DFT results

LuCuSn (space group P63mc) / GGA-PBEsol / ρ(300 K) 16.6 μΩ·cm
pyrite-type RuS₂ (space group Pa-3) / r²SCAN / heat of formation -0.70 eV atom⁻¹; vs experimental value: formation enthalpy = -206 kJ/mol
C-doped GaN / VASP (PBE+U) / defect level (VBM = 0) 0.8810 eV / h⁺ capture barrier 0.205 eV / temperature of the DLTS peak 402 K / Cn,rad 0.485 10⁻¹³ cm³/s
monoclinic Ca₂Cu₃O₆ (space group C2/m) / GGA-PBEsol / ρ_calc 4.39 g cm⁻³ / DOS at the Fermi level 0.37 per eV per atom
tetragonal PtAgCu₂ (space group P4/mmm) / SevenNet-0 (machine-learned potential) (remark: doubtful: it relaxed to a cell whose proportions differ from the given one's by over 8%) / heat of formation -0.05 eV atom⁻¹
CaTa2S4 (space group Pnnm) / r²SCAN / heat of formation -1.58 eV atom⁻¹
SnP2O7 (space group R-3) / r²SCAN+rVV10 (remark: without LO-TO splitting) / highest phonon wavenumber at q = 0 (without LO–TO splitting) 1181 1/cm
cubic MoTc (space group Pm-3m) / r²SCAN / volume per atom 15.0 Å^3/atom